First-principles data

[PBEsol+DMFT] TiAu2Al, (110) film, approximately 9 Å thick, with Tl on the outermost Al sites: electronic heat capacity coefficient γ = 8.868 mJ/(mol K²)
[PBEsol+DMFT] hexagonal NbRu5 (space group P-62m): electronic heat capacity coefficient γ = 17.514 mJ/(mol K²)
[r2SCAN] tetragonal Sr2Ag3InGa4 (space group P-4m2): energy above hull = 40 meV/atom, cohesive energy = 2.95 eV/atom, states at Fermi level = 0.42 per eV per atom, unenhanced Sommerfeld coefficient = 9.9 mJ/(mol K²), density = 6.63 g/cm³
[PBEsol+DMFT] tetragonal CoCu5 (space group P4/mmm), +1.5% [001] uniaxial strain: electronic heat capacity coefficient γ = 35.562 mJ/(mol K²)
[r2SCAN] orthorhombic SrMgCuZn2 (space group Imm2): energy above hull = 69 meV/atom, cohesive energy = 2.20 eV/atom, states at Fermi level = 0.54 per eV per atom, unenhanced Sommerfeld coefficient = 6.35 mJ/(mol K²), density = 4.86 g/cm³
[r2SCAN, harmonic] hexagonal SrGa2 (space group P6/mmm): ratio of the lowest phonon gap's upper edge to its lower (1 if there is no gap) by r2SCAN = 1, zero-point energy by r2SCAN = 23.2 meV per atom, vibrational entropy at 298 K by r2SCAN = 120.3 J/(mol K)
[r2SCAN] tetragonal TaMo5 (space group P4/mmm): energy above hull = 4 meV/atom, cohesive energy = 6.11 eV/atom, states at Fermi level = 0.50 per eV per atom, unenhanced Sommerfeld coefficient = 7.14 mJ/(mol K²), density = 11.44 g/cm³, formation energy with spin-orbit coupling = -0.093 eV/atom
[r2SCAN+DMFT at 600 K with a fixed double counting] orthorhombic Fe3Al2B2 (space group Cmmm): magnetic ions' share of the states at the poorer edge of the gap by DMFT, taken as 0 if there is no gap or a wide band sets it = 0.00 %, electronic heat capacity coefficient by DMFT = 31.5 mJ/(mol K²)
[r2SCAN] orthorhombic ScTa4B6 (space group Cmmm): energy above hull = 0.0 meV/atom, cohesive energy = 7.53 eV/atom, states at Fermi level = 0.17 per eV per atom, unenhanced Sommerfeld coefficient = 4.4 mJ/(mol K²), density = 11.63 g/cm³, formation energy with spin-orbit coupling = -0.897 eV/atom
[a learned potential, harmonic, at constant volume, without any electrons' part, on a structure that the potential relaxed and DFT didn't] YNiC2 (space group Amm2), element: Y: harmonic heat capacity at 298 K by a learned potential = 74.0 J/(mol K)
[r2SCAN+U] Cr3(PO4)2 (space group P21/c): vibrational entropy (50 K) = 12 J/(mol K), vibrational entropy (100 K) = 49 J/(mol K), vibrational entropy (200 K) = 136 J/(mol K), vibrational entropy (298 K) = 213 J/(mol K), vibrational entropy (600 K) = 391 J/(mol K), vibrational entropy (1000 K) = 542 J/(mol K)
[r2SCAN] hexagonal RbI (space group P63/mmc): lowest optical phonon at the zone centre (negative if imaginary) = 48.29 cm⁻¹, mean linear thermal expansion coefficient at 300 K = 38.75 10⁻⁶/K, thermal expansion coefficient across the c axis at 300 K = 39.67 10⁻⁶/K, thermal expansion coefficient along the c axis at 300 K = 36.91 10⁻⁶/K, mean Grüneisen parameter at 300 K = 1.552, heat capacity at constant pressure at 300 K = 52.22 J/(mol K) [experiment: RbI (Fm-3m): linear thermal expansion coefficient = 41.5 10⁻⁶/K (300 K), heat capacity = 53.18 J/(mol K) (298 K); RbI (NaCl structure, Fm-3m): linear thermal expansion coefficient = 39.7 10⁻⁶/K (298 K, X-ray camera), Grüneisen parameter = 1.56 (from thermal data)]
[PET-OMAD-S (machine-learned potential)] hexagonal LaAg2Al3 (space group P6/mmm): lowest optical phonon at the zone centre (negative if imaginary) = 76.76 cm⁻¹, mean linear thermal expansion coefficient at 300 K = 17.81 10⁻⁶/K, thermal expansion coefficient across the c axis at 300 K = 18.42 10⁻⁶/K, thermal expansion coefficient along the c axis at 300 K = 16.58 10⁻⁶/K, mean Grüneisen parameter at 300 K = 2.176, heat capacity at constant pressure at 300 K = 145.92 J/(mol K)
[r2SCAN] Sc5Co4Ag (space group P4/mmm): energy above hull = 2 meV/atom, cohesive energy = 4.50 eV/atom, states at Fermi level = 0.36 per eV per atom, unenhanced Sommerfeld coefficient = 8.5 mJ/(mol K²), density = 5.74 g/cm³
[PBEsol] Ca2FeH6 (space group Fm-3m): lowest optical phonon at the zone centre (negative if imaginary) = 213.4 cm⁻¹, mean linear thermal expansion coefficient at 300 K = 14.34 10⁻⁶/K, mean Grüneisen parameter at 300 K = 1.336, heat capacity at constant pressure at 300 K = 105.03 J/(mol K), entropy at 298.15 K = 96.30 J/(mol K)
[r2SCAN] AuGa with indium occupying 4 out of 12 gallium sites: volume change on forming from the elements = -2.99 %, heat of formation = -0.226 eV/atom, energy above competing phases = 0.0032 eV/atom
[r2SCAN] tetragonal La2YSi2 (space group P4/mbm): energy above hull = 0.0 meV/atom, cohesive energy = 5.02 eV/atom, states at Fermi level = 0.62 per eV per atom, unenhanced Sommerfeld coefficient = 7.25 mJ/(mol K²), density = 5.19 g/cm³
[r2SCAN] CaLa2MgCo (space group P4/mmm): energy above hull = 88 meV/atom, cohesive energy = 3.27 eV/atom, states at Fermi level = 0.75 per eV per atom, unenhanced Sommerfeld coefficient = 8.80 mJ/(mol K²), density = 4.39 g/cm³
[r2SCAN] Au5Al2 (space group C2/c): energy above hull = 14 meV/atom, cohesive energy = 3.74 eV/atom, states at Fermi level = 0.25 per eV per atom, unenhanced Sommerfeld coefficient = 4.20 mJ/(mol K²), density = 14.32 g/cm³, formation energy with spin-orbit coupling = -0.283 eV/atom [experiment: Au5Al2 (orthorhombic): density = 14.9 g/cm³]
[r2SCAN+rVV10] Mg3Al2Se6 (space group R3): isochoric heat capacity (50 K) = 80 J/(mol K), isochoric heat capacity (100 K) = 152 J/(mol K), isochoric heat capacity (200 K) = 224 J/(mol K), isochoric heat capacity (298 K) = 249 J/(mol K), isochoric heat capacity (600 K) = 267 J/(mol K), isochoric heat capacity (1000 K) = 272 J/(mol K)
[r2SCAN+rVV10] AlSiSe3 (space group P-31m): isochoric heat capacity (50 K) = 30.5 J/(mol K), isochoric heat capacity (100 K) = 68.0 J/(mol K), isochoric heat capacity (200 K) = 100.0 J/(mol K), isochoric heat capacity (298 K) = 111.5 J/(mol K), isochoric heat capacity (600 K) = 121.0 J/(mol K), isochoric heat capacity (1000 K) = 123.5 J/(mol K)
[r2SCAN+U] monoclinic Fe3B7O14 (space group Cc): vibrational entropy (50 K) = 7 J/(mol K), vibrational entropy (100 K) = 41 J/(mol K), vibrational entropy (200 K) = 142 J/(mol K), vibrational entropy (298 K) = 247 J/(mol K), vibrational entropy (600 K) = 530 J/(mol K), vibrational entropy (1000 K) = 797 J/(mol K)
[r2SCAN] tetragonal Zr4NbC4 (space group I4/m): energy above hull = 64 meV/atom, cohesive energy = 7.48 eV/atom, states at Fermi level = 0.48 per eV per atom, unenhanced Sommerfeld coefficient = 10.08 mJ/(mol K²), density = 6.62 g/cm³
[r2SCAN] Pa2ScB6C3 (space group P6/mmm): energy above hull = 0.0 meV/atom, cohesive energy = 7.06 eV/atom, states at Fermi level = 0.48 per eV per atom, unenhanced Sommerfeld coefficient = 13.4 mJ/(mol K²), density = 7.90 g/cm³, formation energy with spin-orbit coupling = -0.665 eV/atom